Computed values

DFT (r2SCAN) run on α-lanthanum, (10-10) slab, outermost layer a half-occupied layer of La, subsurface La finished: work function = 2.88 eV [experiment: La (P63/mmc): work function 3.5 eV (photoelectric measurement)]
r²SCAN+rVV10 run on CsAgGa2Cl8 in P-3 finished: energy above hull = 0.0 meV/atom, cohesive energy = 3.23 eV/atom, density = 3.39 g/cm³
DFT (r2SCAN) run on Tl3PbCu2F9 in C2/m finished: energy above hull = 40 meV/atom, cohesive energy = 3.65 eV/atom, density = 7.62 g/cm³, formation energy with spin-orbit coupling = -1.937 eV/atom
HSE06+D3 run on tungsten sulfoselenide in P-6m2, hexagonal finished: calculated band gap = 1.24 eV [experiment: WSeS (P3m1): optical gap 1.84 eV (film, 1 layer, photoluminescence band centre)]
r²SCAN with spin–orbit coupling run on Sn2Sb2Te5 in P-3m1 (remark: The undoped crystal's own electrons and holes change the coefficient by 10 μV/K or more up to 10¹⁸ per cm³ at 300 K, up to 10¹⁹ at 600 K and up to 10²⁰ at 900 K, and the second set's often at heavier doping and lower temperature too. Those values hang on the gap, and on giving electrons and holes the same relaxation time. r2SCAN usually makes a gap too narrow. HSE06 gives these bands a gap of 0.15 eV) finished: undoped conductivity over relaxation time (300 K) = 0.22 ×10¹⁸ per Ω m s, undoped conductivity over relaxation time (600 K) = 1.8 ×10¹⁸ per Ω m s, undoped conductivity over relaxation time (900 K) = 5.0 ×10¹⁸ per Ω m s
r²SCAN+rVV10 run on H4O10Se2U in P2_1/c, monoclinic finished: calculated least direct gap = 2.79 eV, calculated band gap with spin-orbit coupling = 2.43 eV
DFT (r2SCAN) run on calcium pentafluoroaluminate in Immm, orthorhombic finished: electron density of states mass = 0.61 m_e, effective density of conduction states at 300 K = 1.2e+19 per cm³, distance to the next conduction band = 1.47 eV, hole mass = 8.4 m_e, hole density of states mass = 15 m_e, effective density of valence states at 300 K = 1.4e+21 per cm³
DFT (r2SCAN) run on largely disordered La3Cu on amorphous Al2O3 with 4.5 O/nm² between them (remark: a learned potential made the glass; this method failed its lab check) finished: effective work function = 3.213 eV
DFT (r2SCAN) run on Y6Ag5In in Cmmm finished: electrons per atom (filled shells, Y 4d) = 2.1, band centre from the Fermi level (filled shells, Y 4d) = -1.95 eV, electrons per atom (filled shells, Ag 4d) = 9.7, band centre from the Fermi level (filled shells, Ag 4d) = -5.21 eV, electrons per atom (filled shells, In 5s) = 1.2, band centre from the Fermi level (filled shells, In 5s) = -5.89 eV
hybrid DFT (HSE06) run on Ba11S26Ta6 in P1, triclinic finished: calculated least direct gap = 1.40 eV, calculated band gap with spin-orbit coupling = 1.39 eV, calculated least direct gap with spin-orbit coupling = 1.39 eV
DFT (r2SCAN) run on tetragonal perovskite bismuth cobaltite finished: Neel temperature = 438 K, mean field temperature = 676 K, Curie Weiss temperature = -781 K, magnon bandwidth = 93 meV, fastest magnon speed = 38 km/s, slowest magnon speed = 22 km/s [experiment: Néel temperature 470 K (C-type)]
r²SCAN+rVV10 run on Cl8H2PtRb in P-1, triclinic finished: energy of formation = -0.87 eV per atom